Calculated properties

Compound; Symmetry; Functional; Result; experiment
VMo2C2; R-3m, #166; r2SCAN; "density 8.04 g/cc; ΔE vs. competing phases 78 meV per atom; atomisation energy per atom 6.48 eV per atom; density of states at the Fermi level 0.50 per eV per atom"; -
KNaF2; P4/mmm, #123; PBEsol; "density 2.578 g/cc; nearest-neighbor distance averaged over all atoms 2.523 Å; mean interatomic distance between sodium and its 6 nearest neighbouring atoms 2.526 Å; mean interatomic distance between potassium and its 6 nearest neighbouring atoms 2.526 Å"; -
CsTaB2O6; P-1, #2; r2SCAN; "density 4.99 g/cc; atomisation energy per atom 6.55 eV per atom"; -
CdS2O7; C2, #5; r2SCAN; "density 3.44 g/cc; atomisation energy per atom 4.08 eV per atom"; -
RbLuOF2; P4/mmm; r²SCAN+rVV10; "density 6.33 g/cc; ΔE vs. competing phases 134 meV per atom; atomisation energy per atom 5.54 eV per atom"; -
KSi2O4Cl; R-3m, #166; r²SCAN+rVV10; "density 2.07 g/cc; ΔE vs. competing phases 75 meV per atom; atomisation energy per atom 5.70 eV per atom"; -
LaPtAs; I4/mmm, #139; PBE; "density 10.03 g/cc; ΔE vs. competing phases 357 meV per atom; atomisation energy per atom 5.20 eV per atom; density of states at the Fermi level 0.91 per eV per atom"; -
LiY2F7; P4/mbm, #127; PBE; "density 3.18 g/cc; ΔE vs. competing phases 38 meV per atom; atomisation energy per atom 5.67 eV per atom"; -
ZrNi2Si2; I4/mmm; r²SCAN+rVV10; "density 6.53 g/cc; ΔE vs. competing phases -47 meV per atom; atomisation energy per atom 5.94 eV per atom; density of states at the Fermi level 0.51 per eV per atom"; -
YPd3B; Pm-3m, #221; r2SCAN; "density 8.77 g/cc; ΔE vs. competing phases 146 meV per atom; density of states at the Fermi level 0.48 per eV per atom"; -
B2 RuAl; Pm-3m; PBEsol; "density 8.070 g/cc; nearest-neighbor distance averaged over all atoms 2.577 Å; cell length a 2.976 Å; Ru-site bond length averaged over the 8 nearest neighbours 2.577 Å"; density 7.95 g/cm³ (B2), a = 2.992 Å (diffraction)
V4O7F6; R3, #146; r²SCAN+U; density 2.99 g/cc; -
ZnP2O6; I4122, #98; PBE; "density 1.45 g/cc; ΔE vs. competing phases 40 meV per atom; atomisation energy per atom 4.94 eV per atom"; ZnP2O6 (amorphous): density 2.88 g/cm³ (melt-quenched glass)
Mg4NiS5; R-3m, #166; r2SCAN; "density 3.10 g/cc; ΔE vs. competing phases 34 meV per atom; atomisation energy per atom 4.03 eV per atom"; -
Sc3PbC; Pm-3m, #221; r2SCAN; "density 6.26 g/cc; ΔE vs. competing phases -50 meV per atom; atomisation energy per atom 5.32 eV per atom; density of states at the Fermi level 0.51 per eV per atom"; -
scheelite-type NaTcO4; -; rev-vdW-DF2; "density 3.69 g/cc; ΔE vs. competing phases -142 meV per atom"; -
MnScCrSe4; P2/m, #10; r2SCAN; "density 5.19 g/cc; ΔE vs. competing phases 106 meV per atom; atomisation energy per atom 4.16 eV per atom; density of states at the Fermi level 0.14 per eV per atom"; -
LiAlO2; P63/mmc; r2SCAN; "density 3.34 g/cc; atomisation energy per atom 5.64 eV per atom"; LiAlO2 (phase not stated): density 2.55 g/cm³
BaPbSe2; R-3m, #166; r²SCAN+rVV10; "density 6.43 g/cc; ΔE vs. competing phases 25 meV per atom; atomisation energy per atom 4.19 eV per atom"; -
BaCaBiScO6; F-43m, #216; r2SCAN; "density 6.18 g/cc; atomisation energy per atom 5.32 eV per atom"; -
Na3HSe; Pm-3m, #221; r²SCAN+rVV10; "density 2.76 g/cc; ΔE vs. competing phases 15 meV per atom; atomisation energy per atom 2.54 eV per atom"; -
LuCu3(BO3)2; R-3, #148; r2SCAN; "density 6.07 g/cc; ΔE vs. competing phases 160 meV per atom; atomisation energy per atom 5.76 eV per atom"; -
Pb2AuI7; P-1, #2; r²SCAN+rVV10; "density 6.48 g/cc; ΔE vs. competing phases -4 meV per atom; atomisation energy per atom 2.48 eV per atom"; -
Ba2BiO; I4/mcm, #140; PBE; "density 6.11 g/cc; atomisation energy per atom 4.14 eV per atom; density of states at the Fermi level 0.15 per eV per atom"; -